Simulation summary

compound & symmetry & case & theory & remark & result & measured \\
\hline
Al$_{4}$InN$_{2}$P$_{3}$ & R3m, #160 & biaxially strained by +3% in the (10-10) plane & SevenNet-l3i5 (machine-learned potential) & - & lowest Γ-point phonon frequency excluding acoustic modes (imaginary reported as negative) -84.25 cm⁻¹ & - \\
Ag$_{2}$GaInS$_{4}$ & I-4, #82 & - & G0W0@r2SCAN, with spin-orbit coupling where it matters, averaged at 300 K, over all directions & - & G0W0 avg. electron mass m* 0.179 m_e & - \\
rhombohedral LaAlO3 & R-3c & vacancy of Al next to interstitial H & PBE0 & the host may rearrange around v_Al–H_i(+2); the host may rearrange around v_Al(+1); a level of v_Al–H_i may be missing & pair binding energy ((V$_\text{Al}$–H$_\text{i}$)$^{+2}$ from V$_\text{Al}^{+1}$ + H$_\text{i}^{+1}$, isolated defects minus complex) 1.80 eV & - \\
Ag$_{2}$FO$_{3}$P & C2/c, #15 & n-type carriers & r2SCAN + spin-orbit coupling & - & max. power factor/τ (T = 300 K) 2.9 ×10¹⁰ W/(m K² s); max. power factor/τ (T = 600 K) 7.7 ×10¹⁰ W/(m K² s); max. power factor/τ (T = 900 K) 13 ×10¹⁰ W/(m K² s) & - \\
scheelite-type BaMoO$_{4}$ & - & biaxially strained by -1.5% in the (001) plane & PET-OMat-S (machine-learned potential) & - & average volume per atom 17.2 Å³/atom & unstrained BaMoO4 (I41/a): volume 16.67 Å³/atom (298 K, diffraction) \\
AsSr & P-62m, #189 & P atom occupying an As lattice site (P$_\text{As}$), Wyck. 2e, frac. coords 0 0 0.3, defect's lowest-energy growth limit & r2SCAN+rVV10 with HSE06 band edges & - & formation energy at the VBM for charge state 0 0.07 eV; formation energy at the VBM for charge state -1 1.12 eV & - \\
Au$_{3}$BaIn$_{2}$ & Cmcm, #63 & - & r2SCAN meta-GGA & - & average QTAIM charge of Ba 1.38 e; average QTAIM charge of Au -0.84 e; average QTAIM charge of In 0.56 e & - \\
InScZr$_{2}$ & Cmcm, #63 & - & r2SCAN meta-GGA & - & average volume per atom 22.6 Å³/atom & - \\
MgO$_{10}$V$_{4}$ & Amm2, #38 & absolute temperature 300 K & r2SCAN+U & - & a-axis κ$_{ph}$ within one 100 nm crystallite 2.2 W/(m K); phonon thermal conductivity in the b direction inside one 100 nm grain 3.6 W/(m K); lattice thermal conductivity along the c axis within a single 100 nm grain 1.5 W/(m K) & - \\
H$_{2}$ILiSe & Pmma, #51 & - & r2SCAN+rVV10 & - & in-plane conduction-band effective mass 0.89 m_e; conduction-band density-of-states effective mass 0.62 m_e; effective density of states in the conduction band at 300 K 1.2e+19 cm⁻³; energy distance from the lowest conduction band to the next 0.14 eV; effective mass of holes 1.1 m_e; in-plane hole effective mass 1.3 m_e & - \\
Ag$_{5}$PtSr$_{6}$ & Cmmm, #65 & - & r2SCAN meta-GGA & - & shortest Sr–Pt bond length 3.23 Å; shortest Sr–Ag bond length 3.28 Å & - \\
Ge$_{6}$Os$_{7}$Sc$_{4}$ & Im-3m, #229 & (110) surface & RPBE & - & ΔE$_{ads}$ of undissociated N$_{2}$ at the RPBE level -0.55 eV & - \\